Calculations on Co1 Ni1 Pt1 Ti1 (Pmmm) with r2SCAN yield a magnetic moment on the titanium atom of -0.41 Bohr magnetons, a magnetic moment on the cobalt atom of 1.23 Bohr magnetons, a magnetic moment on the nickel atom of 0.28 Bohr magnetons and a magnetic moment on the platinum atom of 0.09 Bohr magnetons. With r2SCAN, we obtain for In2 Rh3 Zr2 (R-3m) a Zr 4d projected DOS at the Fermi level (states/eV per Zr atom) of 0.28, a Rh 4d projected DOS at the Fermi level (states/eV per Rh atom) of 0.22, an In 5s projected DOS at the Fermi level (states/eV per In atom) of 0.026 and an In 5p projected DOS at the Fermi level (states/eV per In atom) of 0.21. Calculations on Br2 Cu1 Fe1 I2 (P1) (-1% biaxial strain in the (001) plane) with r2SCAN+rVV10 yield a CBM effective mass of 4.65 mₑ. With PET-OMat-S (machine-learned potential), we obtain for Ni1 P1 Ta1 (P63/mmc) a lowest optical-branch frequency at the BZ center (negative for an imaginary mode) of 89.59 1/cm. Calculations on a neutral Sc-site vacancy (site 2 of 3) in Ga1 Rh6 Sc5 (Immm) (24-atom cell) with r2SCAN yield a density of electronic states g(E) within roughly 0.4 eV on either side of the Fermi level of 0.323 states/eV per atom. Calculations on a N antisite on the Ga site in Al1 Ga1 N2 (Pmc21) (in the growth that favours it most) with r2SCAN with HSE06 band edges yield an E_f(q = +2, E_F = E_VBM) of 6.14 eV, an E_f(q = +1, E_F = E_VBM) of 7.06 eV, an E_f(q = 0, E_F = E_VBM) of 9.28 eV, an E_f(q = -1, E_F = E_VBM) of 11.60 eV and an E_f(q = -2, E_F = E_VBM) of 15.29 eV. Calculations on Al1 Cu2 Ga1 S4 (I-42m) with r2SCAN yield a c_V(298 K) of 0.499 J g⁻¹ K⁻¹. With r2SCAN, we obtain for Al2 Cu1 Ir2 Mn1 Ti2 (P-4m2) a maximum ρλ over the transport axes of 22.9 ×10⁻¹⁶ Ω m². Calculations on ZrNb4Ir5 (P4/mmm) with r2SCAN yield a modulus of rigidity of 95.2 GPa, a Young's modulus (Y) of 254 GPa, a lateral contraction ratio ν of 0.34, a crystallographic density D_x of 14.6 g/cm³, a bulk modulus (K) of 257 GPa and an elastic anisotropy index Aᵁ of 0.55. Calculations on Cu2 Se3 Si1 Te1 Zn1 (Cm) with HSE06 + SOC yield an intrinsic σ/τ along the most conductive axis at 900 K of 0.0028 ×10¹⁸ per Ω m s, an undoped electrical conductivity normalised by relaxation time τ (second principal axis, 900 K) of 0.0017 ×10¹⁸ per Ω m s and an undoped electrical conductivity normalised by relaxation time τ (third principal axis, 900 K) of 0.0013 ×10¹⁸ per Ω m s. With PBEsol, we obtain for Sr2Bi2O2Se3 (C2/m) an enthalpy of formation of -1.56 eV per atom. With r2SCAN, we obtain for Bi1 O5 Ta1 (Cc) a volume per atom of 12.8 Å³ per atom. Calculations on Hg1 S3 Sn2 (100) (I4/mmm) (5.9 Å film) with r2SCAN+SOC (remark: doubtful: it includes the strain energy of another functional's geometry) yield a surface energy of 0.45 J/m2. Calculations on H in an interstitial position in Ag2 As1 O6 V1 (P-1) with r2SCAN with HSE06 band edges yield a zero-phonon transition energy for hole capture by the q = 0 defect of 2.09 eV, a lattice relaxation energy for hole capture by the 0 charge state of 0.37 eV, an average phonon energy for hole capture in charge state 0 of 85 meV, a classical barrier ΔE_b for non-radiative hole capture in the 0 charge state of 2.03 eV, a peak photon energy emitted if hole capture by the 0 charge state is radiative of 1.72 eV and a photoluminescence linewidth at room temperature for recombination of a valence-band hole with the defect in charge state 0 of 0.43 eV. With r2SCAN+rVV10, we obtain for Hg3 Mg1 N4 (P-43m) (no spin) an enthalpy of formation of 1.12 eV per atom. Calculations on P3 Ti5 (P63/mcm) with r2SCAN yield an unscreened free-carrier plasma energy ħω_p of 2.49 eV, a lowest unscreened intraband plasma energy over electric-field directions of 2.07 eV, an energy of the lowest plasmon mode of 20.45 eV, a localised surface plasmon Q factor (−ε_1/ε_2) for 633 nm light of 0.20, a solar energy absorption of an opaque layer of 42 % and a visible transmittance T_vis at a film thickness of 10 nm of 25 %. Calculations on Ba3 Se7 Zr2 (I4/mmm) with r2SCAN+rVV10 yield an electron DOS mass m_de of 0.67 mₑ, an effective DOS N_c (T = 300 K) of 1.4e+19 cm^-3, a splitting between the lowest and second-lowest conduction bands of 0.05 eV, a m_h of 0.87 mₑ, a valence band DOS mass of 1.5 mₑ and an effective valence band density of states (300 K) of 4.7e+19 cm^-3. Calculations on Ag1 Co8 Pd1 (C2/m) with PBEsol yield a volume per atom of 11.6 Å³ per atom. With r2SCAN+rVV10, we obtain for Hg5 I2 (C2/m) an elastic modulus c11 of 67.1 GPa, an elastic modulus c12 of 13.6 GPa, an elastic modulus c13 of 13.9 GPa, an elastic modulus c22 of 31.9 GPa, an elastic modulus c23 of 12.5 GPa and an elastic modulus c33 of 31.8 GPa. Calculations on Ir2 Ru1 (P-3m1) with r2SCAN yield a free-carrier plasma frequency of 9.53 eV, a Fermi-surface rms average of v_F of 7.25 ×10⁵ m/s, a ρ_0 × λ of 4.21 ×10⁻¹⁶ Ω m², an ω_p,min of 8.34 eV, a Drude plasma energy (maximum over directions) of 10.07 eV and a product of resistivity and electron mean free path along the most favourable axis of 3.78 ×10⁻¹⁶ Ω m². Calculations on Ba2 Cl1 Sb1 (R-3m) with PBEsol yield an elastic-constant Debye temperature T_D of 163.6 K. When CdO (Fm-3m) is measured, the refractive index is 2.49 (at 671 nm, lithium light) and the electronic permittivity is 5.4. Calculations on CdO (Pm-3n) with r2SCAN shifted to the HSE06 gap yield a refractive index in the long-wavelength limit of 2.03, a high-frequency dielectric constant of 4.10, a 589 nm refractive index of 2.12, a direct absorption edge (α = 1 μm⁻¹) of 1.56 eV, a calculated absorption threshold measured from the band-gap energy of 0.00 eV and a direct absorption edge (α = 10 μm⁻¹) of 2.11 eV. With r2SCAN, we obtain for C3 In3 Sc2 Ta4 (C2/c) a D(E_F) with spin-orbit interaction of 0.40 per eV per atom. With r2SCAN+U+rVV10, we obtain for Cl5 Cu1 Pt1 (C2/c) an abs. cross section per particle volume (small sphere in water, 400–700 nm) of 15 μm²/μm³ and an abs. cross section per particle volume (small sphere in water, 700–1350 nm) of 4.8 μm²/μm³.